delafossite CoO2Pd in R-3m, +3.6% shear strain between [1-100] and [0001] by PBEsol+DMFT => electronic heat capacity coefficient 1.456 mJ/(mol K²) [experimental value: unstrained CoO2Pd (R-3m): Sommerfeld coefficient = 1.28 mJ/(mol K²)]
CoRhSi2Sr2 in P-4m2 by r2SCAN+rVV10 => hull distance 25 meV atom⁻¹, cohesive energy 4.66 eV atom⁻¹, DOS at E_F 0.45 per eV per atom, unenhanced Sommerfeld coefficient γ 6.42 mJ/(mol K²), crystallographic density D_x 4.64 g/cm³
CaGaIr2P in P4/nmm by DFT (r2SCAN) => hull distance 3 meV atom⁻¹, cohesive energy 5.37 eV atom⁻¹, DOS at E_F 0.39 per eV per atom, unenhanced Sommerfeld coefficient γ 4.60 mJ/(mol K²), crystallographic density D_x 10.42 g/cm³, formation enthalpy with spin-orbit coupling -0.841 eV atom⁻¹
Ta2O5-ZrO2-Al2O3 glass (33.1 mol% Ta2O5 and 17.3 mol% Al2O3, balance ZrO2) by r2SCAN+rVV10 (remark: a learned potential made the glass) => vibrational entropy at 300 K 2.21 k_B per atom, vibrational zero-point energy 74.6 meV atom⁻¹
MnMo5Nb6 in Immm by DFT (r2SCAN) => hull distance 26 meV atom⁻¹, cohesive energy 5.92 eV atom⁻¹, DOS at E_F 0.63 per eV per atom, unenhanced Sommerfeld coefficient γ 17.8 mJ/(mol K²), crystallographic density D_x 9.14 g/cm³
SbScTe3 in Pnma by r2SCAN+rVV10 => lattice vibrational entropy at 50 K 42.0 J/(mol K), lattice vibrational entropy at 100 K 97.5 J/(mol K), lattice vibrational entropy at 200 K 172.5 J/(mol K), lattice vibrational entropy at 298 K 220.0 J/(mol K), lattice vibrational entropy at 600 K 305.5 J/(mol K), lattice vibrational entropy at 1000 K 369.0 J/(mol K)
amorphous Si65Y24Al11 oxide by r2SCAN+rVV10 (remark: a learned potential made the glass) => vibrational entropy at 300 K 1.90 k_B per atom, vibrational zero-point energy 93.6 meV atom⁻¹
CaFe2C2 in I4/mmm by PBEsol+DMFT => electronic heat capacity coefficient 6.480 mJ/(mol K²)
Li2Si in R-3m by DFT (r2SCAN) => hull distance 37 meV atom⁻¹, cohesive energy 2.84 eV atom⁻¹, DOS at E_F 0.17 per eV per atom, unenhanced Sommerfeld coefficient γ 1.20 mJ/(mol K²), crystallographic density D_x 1.38 g/cm³ [experimental value: Li2Si (C2/m): density = 1.364 g/cm³]
FeMn2V8 in C2/m, double counting: fixed, bands: pbesol, kelvin: 600 by PBEsol+DMFT at 600 K with a fixed double counting => DMFT magnetic-ion character of the band-edge states (lesser of the two edge values, 0 if there is no gap or a broad band defines it) 0.00 %, electronic heat capacity coefficient by DMFT 30 mJ/(mol K²)
1T-Te2Ti by r2SCAN+rVV10 => lattice vibrational entropy at 50 K 14.7 J/(mol K), lattice vibrational entropy at 100 K 45.0 J/(mol K), lattice vibrational entropy at 200 K 88.5 J/(mol K), lattice vibrational entropy at 298 K 116.7 J/(mol K), lattice vibrational entropy at 600 K 168.0 J/(mol K), lattice vibrational entropy at 1000 K 205.8 J/(mol K)
Co3Ga2V3 in Pn-3m by DFT (r2SCAN) => hull distance 51 meV atom⁻¹, cohesive energy 4.49 eV atom⁻¹, DOS at E_F 0.52 per eV per atom, unenhanced Sommerfeld coefficient γ 9.76 mJ/(mol K²), crystallographic density D_x 8.08 g/cm³